Computed values

Q: What does DFT-r2SCAN give for L12 ZrAl3 (Pm-3m)?
A: The volume per atom is 17 Å^3/atom.
In experiments on ZrAl3 (I4/mmm), the volume is 17.26 Å³/atom (diffraction).

Task: estimate the DFT-r2SCAN result for La2Ir4AuSn3 (P-4m2).
Answer: volume per atom 22 Å^3/atom